DFT results

formula  space group  functional  spin moment of Fe [μB]  expt.
orthorhombic LaFeO3  Pnma  PBE  3.56  ordered moment = 4.6 μB (orthorhombic perovskite, for Fe)